DFT results

Crystal, Space group, System, Theory, Remark, Result, expt.
monoclinic BaNaSbS3, P21/c, -, r2SCAN+rVV10, -, volume 26.9 Å³ per atom, "volume = 26.95 Å³/atom (296 K, diffraction)"
tetragonal InCu2YBa2O7, P4/mmm, -, r2SCAN+U, -, energy above hull 58 meV/atom; density 6.46 g/cm³, -
BaIn2Te4, Cccm, -, r2SCAN+rVV10, -, net moment 0.00 μB per atom, -
hexagonal intermetallic YPdIn, P-62m, -, r²SCAN, -, lowest optical phonon at the zone centre (negative if imaginary) 81.86 cm⁻¹, -
monoclinic MgMnTe4 (magnesium manganese telluride), P21/c, -, r2SCAN+rVV10 shifted to the HSE06 gap, -, calculated onset above band gap 0.33 eV; onset of direct absorption at 10 per μm 1.90 eV; direct absorption at 589 nm 22 per μm; efficiency of an ideal solar cell 0.5 μm thick by direct absorption 23.7 %, -
cubic intermetallic LuRh, Pm-3m, -, r²SCAN, -, bulk modulus 135 GPa, -
trigonal ordered Ge0.75Si0.25H, P3m1, -, HSE06, -, calculated least direct gap 2.10 eV, -
monoclinic C14H8Cu2N6O, C2/c, "vacancy on the C sublattice (V_C), 8f (0.05, 0.29, 0.44)", DD-RSH-CAM, further charges may be stable, transition level above valence band (0/-1) 1.55 eV; transition level below conduction band (0/-1) 2.12 eV, -
monoclinic La6Ge2Te3Se, C2/m, -, r2SCAN+rVV10, -, "electrons per atom (filled shells, La 5d) 2.0; band centre from the Fermi level (filled shells, La 5d) -2.67 eV; electrons per atom (filled shells, La 4f) 0.2; band centre from the Fermi level (filled shells, La 4f) -1.99 eV; electrons per atom (filled shells, Ge 4s) 1.3; band centre from the Fermi level (filled shells, Ge 4s) -7.65 eV", -
orthorhombic In2AlAs3 (indium aluminum arsenide), Imm2, -, GGA-PBEsol, without LO-TO splitting, top optical phonon 338 cm⁻¹, -
tetragonal intermetallic La2MgAu3Ga4, P-4m2, -, r²SCAN, -, bulk modulus 90 GPa, -
orthorhombic LaBiF6 (lanthanum bismuth fluoride), Amm2, -, r²SCAN, -, "electronic permittivity 3.04; lowest optical vibration at Γ -27 cm⁻¹; highest vibration at Γ, with the longitudinal shift 460 cm⁻¹", -
orthorhombic CoSc2IrO8 (cobalt scandium iridium oxide), Cmmm, -, HSE06, -, sizes of the largest moments within atomic spheres (Co) 2.91 μB; sizes of the largest moments within atomic spheres (Ir) 0.70 μB; sizes of the largest moments within atomic spheres (O) 0.15 μB, -
Na2Ni3Cl8, R-3m, -, r2SCAN+U, -, electron mass (in the ab plane) 3.8 m_e, -
71.4SiO2·19B2O3·9.5ZrO2 glass, -, -, r²SCAN, a learned potential made the glass, static dielectric constant 4.154, -
Pb2UO2(PO4)2, P-1, -, r²SCAN, -, elastic constant (C24) 5.1 GPa; elastic constant (C25) -4.5 GPa; elastic constant (C26) 9.1 GPa; elastic constant (C34) -4.9 GPa; elastic constant (C35) -4.8 GPa; elastic constant (C36) -2.4 GPa, -
tetragonal ordered Ga0.5Al0.5P, P-4m2, strained +4.5% in shear between [100] and [001], MACE-MPA-0 (machine-learned potential), -, energy relative to the unstrained cell 7.431 meV/atom; shear stress 2.530 GPa, -
tetragonal intermetallic CrZnAl2, I-4m2, -, r²SCAN, "With all its spins parallel, the crystal lies 39 meV per spin above this order in r2SCAN, which is far less than in the model. So its spins don't follow the model, and none of these values can be relied on", mean spins with what they induce (Cr) 2.84 μB, -
monoclinic SrLaTcN4 (strontium lanthanum technetium nitride), P21/m, -, HSE06, -, calculated least direct gap 2.87 eV; calculated band gap with spin-orbit coupling 2.85 eV, -
PbB2SiO6, R-3, -, GGA-PBEsol, -, lowest optical phonon at the zone centre (negative if imaginary) 95.31 cm⁻¹; mean electronic relative permittivity 3.950; long-wavelength refractive index (mean over directions) 1.988; birefringence (extraordinary less ordinary index) -0.050, -
triclinic Al11O15N, P1, -, r²SCAN, -, static permittivity 8.8, -
orthorhombic Pb3O5Se, Cmc21, -, HSE06, -, calculated layer band gap 4.11 eV, -
o-hafnium oxide, Pca21, "substitutional P on the O site (P_O), 4a (0.13, 0.43, 0.36), allowed μi giving the lowest defect ΔHf", r2SCAN with HSE06 band edges, further charges may be stable, formation energy with Fermi level at valence band top (charge +3) -4.23 eV; formation energy with Fermi level at valence band top (charge +2) -1.10 eV; formation energy with Fermi level at valence band top (charge +1) 1.25 eV; formation energy with Fermi level at valence band top (charge 0) 4.43 eV; formation energy with Fermi level at valence band top (charge -1) 7.68 eV, -
tetragonal Al2B3N5, I-4m2, at a pressure of 4 GPa, r2SCAN+D4, -, lowest optical phonon at the zone centre (negative if imaginary) 221.9 cm⁻¹; mean electronic relative permittivity 4.504; long-wavelength refractive index (mean over directions) 2.122; birefringence (extraordinary less ordinary index) -0.015, -
hexagonal KV3O12Se2, P63, -, r²SCAN, -, shear modulus 20.2 GPa; Young's modulus 50.0 GPa; Poisson ratio 0.24; density 3.57 g/cm³; hydrostatic bulk modulus 25.8 GPa; universal anisotropy index 1.2, -
orthorhombic ordered Mg0.25Cd0.75Te, Amm2, valence-band holes, r2SCAN + spin-orbit coupling, -, Seebeck coefficient at 600 K (doping 1e+18 per cm³) 583 μV/K; Seebeck coefficient at 600 K (doping 1e+19 per cm³) 386 μV/K; Seebeck coefficient at 600 K (doping 1e+20 per cm³) 199 μV/K; Seebeck coefficient at 600 K (doping 1e+21 per cm³) 64 μV/K, -
tetragonal SrCu2As2 (strontium copper arsenide), I4/mmm, -, r2SCAN+rVV10, -, volume 18.7 Å³ per atom, -
BaFe2AsN2, P21/m, -, r²SCAN, -, states at the Fermi level per eV per atom of its element (Ba 5d) 0.14; states at the Fermi level per eV per atom of its element (Fe 3d) 0.52; states at the Fermi level per eV per atom of its element (As 4s) 0.007; states at the Fermi level per eV per atom of its element (As 4p) 0.28; states at the Fermi level per eV per atom of its element (N 2p) 0.28, -
orthorhombic BaY2S4 (barium yttrium sulfide), Pnma, "(0 0 1)-oriented surface, S-terminated, with BaS beneath, from the bulk band edges", r2SCAN+rVV10, -, surface electron affinity 3.73 eV, -
tetragonal intermetallic La2Ag4Ga3Al, P-4m2, -, r²SCAN, "metallic, and in good metals electrons carry most of the heat", bulk over shear modulus 2.97; longitudinal sound speed 4.03 km/s; transverse sound speed 1.94 km/s; mean sound speed 2.18 km/s; Debye temperature 235 K; minimum lattice thermal conductivity 0.58 W/(m K), -
tetragonal cadmium tin arsenide, P-4m2, -, GGA-PBEsol, -, volume 28.0 Å³ per atom, -
trigonal intermetallic Co2AgAl, P3m1, -, EAM (force field), -, elastic constant C44 41.45 GPa; Poisson's ratio (Hill average) 0.344; longitudinal speed of sound in a polycrystal 5.049 km/s; transverse speed of sound in a polycrystal 2.462 km/s; elastic Debye temperature 341.5 K, -